DFT results

We ran HSE06 on Ba4N2FI (space group R-3m, rhombohedral) (keeping the Ba4N2FBr lattice) and found that its calculated direct band gap is 1.814 eV. When C9H5N (space group P-1, triclinic) is calculated with DSH (remark: doubtful: the k-mesh, or the interpolation on it, may be too coarse), the calculated direct band gap is 5.046 eV. When Sc2In3AlN6 (space group C2/m, monoclinic) is calculated with LDA, the calculated direct band gap is 2.049 eV. When C4H5BrN2O (space group P-1, triclinic) (external pressure of 4 GPa) is calculated with r2SCAN+rVV10, the calculated direct band gap is 3.608 eV. When BaCF (space group C2/m, monoclinic) is calculated with HSE06, the calculated direct band gap is 4.805 eV. We ran AM05 on SrMg2N2 (space group P-3m1) and found that its calculated direct band gap is 1.819 eV. We ran HSE06 on WSe3O12 (space group C2, monoclinic) (-1% uniaxial strain parallel to [001]) and found that its calculated direct band gap is 1.738 eV, its strain energy is 0.915 meV per atom and its uniaxial stress σ (positive in tension) is -2.790 GPa. When SrCuSF (space group P4/nmm, tetragonal) is calculated with DD-RSH-CAM, the calculated direct band gap is 3.958 eV. In experiments on SrCuSF (P4/nmm), the band gap is 3.1 eV. When a freestanding sheet of SnPtS2Se2 (space group Cm, monoclinic) (4L) is calculated with HISS, the calculated direct band gap is 1.208 eV. We ran LDA on CsNa2Sb (space group R3m, rhombohedral) (remark: doubtful: the gap is so narrow that the bands may be crossed or inverted) and found that its calculated direct band gap is 0.170 eV. When Ga4BP5 (space group R3m, rhombohedral) is calculated with HSE06, the calculated direct band gap is 1.416 eV and the direction-averaged hole mass mh (harmonic mean) is 0.237 mₑ. We ran TPSSh on Ag2B2STe2Se (space group C2, monoclinic) and found that its calculated direct band gap is 1.629 eV.